First-principles data

| Compound | Space group | Case | lab value | Theory | Calculated band gap [eV] |
|---|---|---|---|---|---|
| rock-salt RbH | - | - | band gap = 4.91 eV (powder, optical transmission) | GW (G₀W₀@PBE) | 5.12 |
| CuPt-ordered InGaSb2 | R3m | +2% uniaxial strain along [0001], other dimensions held | unstrained Ga0.5In0.5Sb (alloy, F-43m): band gap = 0.43 eV | DFT (LDA) | 0.00 |